{"formula": "MnFe4Pd2Ni", "sg": "No. 123", "xc": "DFT (r2SCAN)", "density of states within about 0.2 eV of the Fermi energy [states/eV per atom]": 0.629, "spin polarization near the Fermi level [%]": -57.83, "largest local spin magnetic moment μ_spin [μB]": 3.566}
{"formula": "V4Al3", "sg": "No. 139", "xc": "DFT-PBEsol", "density of states within about 0.2 eV of the Fermi energy [states/eV per atom]": 0.609, "G_VRH [GPa]": 95.25, "Young's modulus (Voigt–Reuss–Hill average) [GPa]": 235.7, "elastic stiffness coefficient c11 [GPa]": 243.3, "elastic stiffness coefficient c12 [GPa]": 117.6, "elastic stiffness coefficient c13 [GPa]": 96.30}
{"formula": "MnSi2", "sg": "Fm-3m", "xc": "OFR2", "density of states within about 0.2 eV of the Fermi energy [states/eV per atom]": 0.514, "⟨v_F⟩ [10⁵ m/s]": 5.480, "spin polarization near the Fermi level [%]": -26.35, "largest local spin magnetic moment μ_spin [μB]": 1.819}
{"formula": "Hf2VTe6", "sg": "No. 12", "case": "freestanding sheet, 1 layer", "xc": "r²SCAN+D3(BJ)", "density of states within about 0.2 eV of the Fermi energy [states/eV per atom]": 0.337, "spin polarization near the Fermi level [%]": 55.49, "largest local spin magnetic moment μ_spin [μB]": 1.934}
{"formula": "HfTiS2Se2", "sg": "No. 164", "case": "-1% biaxial strain in the (0001) plane", "xc": "r²SCAN+D3(BJ)", "density of states within about 0.2 eV of the Fermi energy [states/eV per atom]": 0.204, "energy relative to the unstrained structure [meV/atom]": 2.380, "average in-plane stress (tensile positive) [GPa]": -1.626}
{"formula": "TaNb3B4", "sg": "No. 221", "case": "+0.8% uniaxial strain along [110]", "xc": "r²SCAN+D3(BJ)", "density of states within about 0.2 eV of the Fermi energy [states/eV per atom]": 0.208, "energy relative to the unstrained structure [meV/atom]": 0.879, "uniaxial stress σ (positive in tension) [GPa]": 2.901}
{"formula": "MgPd5Sn", "sg": "P4/mmm", "xc": "rVV10", "density of states within about 0.2 eV of the Fermi energy [states/eV per atom]": 0.626, "G_VRH [GPa]": 36.86, "Young's modulus (Voigt–Reuss–Hill average) [GPa]": 100.2, "elastic stiffness coefficient c11 [GPa]": 147.8, "elastic stiffness coefficient c12 [GPa]": 93.43, "elastic stiffness coefficient c13 [GPa]": 112.2}
{"formula": "Zr2PdZn3In2", "sg": "No. 115", "case": "on the lattice of Zr2PdCu3In2", "xc": "hybrid DFT (HSE06)", "density of states within about 0.2 eV of the Fermi energy [states/eV per atom]": 0.298}
{"formula": "Ta4InSe4S4 (001)", "sg": "No. 216", "case": "15.6 Å film", "xc": "hybrid DFT (HSE06)", "density of states within about 0.2 eV of the Fermi energy [states/eV per atom]": 0.259}
{"formula": "Nb8Re", "sg": "No. 139", "case": "at 12 GPa", "xc": "DFT-PBEsol", "density of states within about 0.2 eV of the Fermi energy [states/eV per atom]": 1.004}
{"formula": "TiCoGe", "sg": "No. 189", "xc": "DFT (LDA)", "density of states within about 0.2 eV of the Fermi energy [states/eV per atom]": 0.926, "largest local spin magnetic moment μ_spin [μB]": 0.000}
{"formula": "Sc3MoCo4", "sg": "No. 123", "xc": "BEEF-vdW", "density of states within about 0.2 eV of the Fermi energy [states/eV per atom]": 0.586, "spin polarization near the Fermi level [%]": 54.51, "largest local spin magnetic moment μ_spin [μB]": 1.287}
{"formula": "W2VMo", "sg": "No. 225", "case": "on the lattice of Nb2VMo", "xc": "DFT-PBEsol", "density of states within about 0.2 eV of the Fermi energy [states/eV per atom]": 0.475, "⟨v_F⟩ [10⁵ m/s]": 6.620}
{"formula": "MnFe5GeGa", "sg": "No. 38", "case": "+0.5% uniaxial strain along [010]", "xc": "DFT (r2SCAN)", "density of states within about 0.2 eV of the Fermi energy [states/eV per atom]": 0.563, "spin polarization near the Fermi level [%]": -29.60, "largest local spin magnetic moment μ_spin [μB]": 2.787}
{"formula": "YNiLi", "sg": "No. 51", "case": "on the lattice of YNiCu", "xc": "DFT-PBEsol", "density of states within about 0.2 eV of the Fermi energy [states/eV per atom]": 0.697}
{"formula": "Eu4PtPd", "sg": "No. 12", "xc": "DFT-PBEsol", "density of states within about 0.2 eV of the Fermi energy [states/eV per atom]": 3.340, "spin polarization near the Fermi level [%]": 92.51, "G_VRH [GPa]": 9.23, "Young's modulus (Voigt–Reuss–Hill average) [GPa]": 24.34, "largest local spin magnetic moment μ_spin [μB]": 6.765, "ν (Hill average)": 0.318}
{"formula": "Mo2N", "sg": "No. 166", "case": "at 4 GPa", "xc": "DFT-PBEsol", "density of states within about 0.2 eV of the Fermi energy [states/eV per atom]": 0.556, "⟨v_F⟩ [10⁵ m/s]": 4.200}
{"formula": "HfTaN2 (10-10)", "sg": "No. 164", "case": "5.2 Å film", "xc": "HSE12s", "density of states within about 0.2 eV of the Fermi energy [states/eV per atom]": 0.256}
{"formula": "RbVSe2", "sg": "No. 119", "xc": "DFT (r2SCAN)", "density of states within about 0.2 eV of the Fermi energy [states/eV per atom]": 0.287, "⟨v_F⟩ [10⁵ m/s]": 2.886, "spin polarization near the Fermi level [%]": 100, "G_VRH [GPa]": 15.85, "Young's modulus (Voigt–Reuss–Hill average) [GPa]": 41.00, "elastic stiffness coefficient c11 [GPa]": 64.59}
{"formula": "TiCu2Zn", "sg": "No. 216", "xc": "DFT (LDA)", "density of states within about 0.2 eV of the Fermi energy [states/eV per atom]": 0.431, "⟨v_F⟩ [10⁵ m/s]": 3.855}
{"formula": "Mo3Co2Ni", "sg": "No. 187", "xc": "DFT (r2SCAN)", "density of states within about 0.2 eV of the Fermi energy [states/eV per atom]": 0.986, "spin polarization near the Fermi level [%]": -11.70, "largest local spin magnetic moment μ_spin [μB]": 1.216}
{"formula": "Ni4InSb (110)", "sg": "No. 63", "case": "10.9 Å film", "xc": "DFT (r2SCAN)", "density of states within about 0.2 eV of the Fermi energy [states/eV per atom]": 0.670}
{"formula": "CoPt", "sg": "No. 123", "case": "on the lattice of RuPt", "xc": "SCAN+rVV10", "density of states within about 0.2 eV of the Fermi energy [states/eV per atom]": 0.799, "⟨v_F⟩ [10⁵ m/s]": 4.505, "spin polarization near the Fermi level [%]": -61.26, "largest local spin magnetic moment μ_spin [μB]": 2.232, "experiment": "CoPt (P4/mmm): ordered moment 1.7 μB (for Co, on a powder)"}
{"formula": "TiPt", "sg": "P4/nmm", "xc": "DFT (r2SCAN)", "density of states within about 0.2 eV of the Fermi energy [states/eV per atom]": 1.026, "⟨v_F⟩ [10⁵ m/s]": 3.418}